Simulation summary

| Compound | Symmetry | Case | Theory | Theoretical energy band gap [eV] | experiment |
|---|---|---|---|---|---|
| silver bismuth sulfide (AgBiS2) | P-31m, No. 162 | - | HSE06 hybrid DFT | 0.7 | AgBiS2 (alloy, Fm-3m): band gap 0.98 eV (295 K, UV-Vis-NIR absorption) |
| cubic diamond (carbon) | - | +1.6% uniaxial strain along [001] | r2SCAN meta-GGA | 4.1 | unstrained C (diamond, Fd-3m): band gap 5.5 eV (bulk) |
| lithium magnesium silver carbide LiMgAgC4 | C2, No. 5 | - | r2SCAN meta-GGA | 3.3 | - |
| GaBP2 | P-4m2, No. 115 | - | GW (G0W0@PBE) | 1.0 | - |